DFT results

Calculations on a neutral Cd vacancy (site 2 of 5) in Cd5ZnSTe5 in Pmm2 (24-atom cell, from the pure elements) with DFT (LDA) (remark: doubtful: it includes the strain energy of another functional's geometry) yield a formation enthalpy of 2.7 eV.
Calculations on AlAgY₂ in P4/mmm with DFT (r2SCAN) yield an ε2 at 0.5 eV excluding the intraband (Drude) term of 21, an ε2 at 0.75 eV excluding the intraband (Drude) term of 23, an ε2 at 1 eV excluding the intraband (Drude) term of 23, an ε2 at 1.25 eV excluding the intraband (Drude) term of 29, an ε2 at 1.5 eV excluding the intraband (Drude) term of 25 and an ε2 at 2 eV excluding the intraband (Drude) term of 22.
Calculations on UAc₂CeN₄ in P2/m with DFT (r2SCAN) yield a magnitude of the Ce spin magnetic moment with spin-orbit coupling of 0.54 μB and a magnitude of the U spin magnetic moment with spin-orbit coupling of 0.72 μB.
With DFT-PBEsol, we obtain for zinc-blende MgTe (+2.25% [001]/[110] shear strain) a static dielectric constant of 8. In the lab, unstrained MgTe (β, wurtzite, P63mc) shows a static permittivity of 6.1.
Calculations on rutile NbO₂ in P4₂/mnm with rSCAN (remark: doubtful: it includes the strain energy of another functional's geometry) yield an energy per atom referenced to the I41/a structure of 47.56 meV atom⁻¹.
Calculations on ZnCdBa₂As₂F₂ in P-4m2 with DFT (r2SCAN) yield a dNN(Ba–F) of 2.64 Å, a dNN(Cd–As) of 2.69 Å and a dNN(Zn–As) of 2.69 Å.
Calculations on TiCoTeO₆ in P-31c with r2SCAN+U yield a magnitude of the Co spin magnetic moment with spin-orbit coupling of 2.68 μB.
Calculations on SnPt₂Se₆ in C2/m (absolute temperature 600 K) with r2SCAN+rVV10 yield an intragrain lattice thermal conductivity along a for a grain size of 100 nm of 0.71 W/m-K, a κL along b in a single 100 nm grain of 9.7 W/m-K and an intragrain lattice thermal conductivity along c for a grain size of 100 nm of 5.2 W/m-K.
Calculations on Ga₅AgMg₄ in P4/mmm with DFT (r2SCAN) yield a real relative permittivity (n² − k²) at 633 nm of -13 and an ε″(633 nm) of 13.
With DFT-PBEsol, we obtain for neutral Oᵢ in InRh₄Hf₃ in R-3m (32-atom host supercell) a density of states within about 0.4 eV of the Fermi energy of 0.632 states/eV per atom.
With rigid-ion Morse (force field), we obtain for Mg4SnSiO8 in P3m1 (-2% uniaxial strain along [1-100]) (remark: doubtful: this method may have relaxed the cell to another structure than the given one) an average volume per atom of 11 Å³/atom.
Calculations on Zn2In3AlO8 in R-3m with DFT (r2SCAN) yield a unit-cell parameter a of 6.201 Å and a c-axis lattice parameter of 14.99 Å.
With r2SCAN+rVV10, we obtain for C₄H₁₀O₃S in P2₁/c an average volume per atom of 8 Å³/atom. Experimentally, it has a volume of 8.80 Å³/atom (150 K, diffraction).
With r2SCAN+rVV10, we obtain for C₃H₉ClN₂O₂ in P2₁ a single-crystal elastic constant C44 of 3.6 GPa, a single-crystal elastic constant C55 of 5.7 GPa, a single-crystal elastic constant C66 of 10.4 GPa, a single-crystal elastic constant C15 of 1.4 GPa, a single-crystal elastic constant C25 of 1.1 GPa and a single-crystal elastic constant C35 of 4.8 GPa.
Calculations on CoHf in Cmcm with DFT (r2SCAN) yield a theoretical band gap including spin-orbit coupling of 0.00 eV.
Calculations on PtCoHf₂ in P2₁/m with DFT (r2SCAN) yield an average distance between Pt and its 9 nearest neighbours of 2.758 Å.